crystal & space group & case & experiment & functional & remark & result \\
\hline
Ga2Te5 & I4/m & - & density 5.85 g/cm³ (tetragonal, single crystal, directly measured density) & r2SCAN & - & density 5.62 g/cm³; energy above competing phases -10 meV/atom; cohesive energy 2.73 eV/atom \\
B1 SrO & - & -2% biaxial strain in the (001) plane & unstrained SrO (Fm-3m): volume 17.18 Å³/atom (diffraction) & PBE & - & volume 17.1 Å³ per atom \\
K2Pt & Fm-3m & - & - & HSE06 & - & computed band gap 2.27 eV \\
SrAu & Pm-3m & wavelength: 633, thickness: 10 & - & PBEsol, for the best-conducting or the mean polarisation & above a zero of ε1 at 2.32 eV that is too damped to count & energy of the lowest plasmon for the best-conducting or the mean polarisation 6.35 eV \\
C & R-3m & nanosheet, 2 layers & - & LDA & - & cleavage energy 0.14 J/m² \\
Ni2CoGe & I4/mmm & double counting: fixed, kelvin: 600 & - & PBEsol+DMFT at 600 K with a fixed double counting, paramagnetic & - & paramagnet's gap by DMFT 0.0 eV; mass enhancement by DMFT 2.2; electronic heat capacity coefficient γ by DMFT, per formula unit 23.9 mJ/(mol K²); paramagnet's largest lasting local moment along one axis by DMFT 0.8 μB; largest instantaneous local moment along one axis by DMFT 1.56 μB \\
Ag4P2S7 & C2/c & - & - & HSE06 & - & energy of formation -0.27 eV per atom \\
CaPbCr2O6 & Imm2 & - & - & r2SCAN & - & density 6.80 g/cm³; cohesive energy 5.10 eV/atom; states at Fermi level 0.24 per eV per atom \\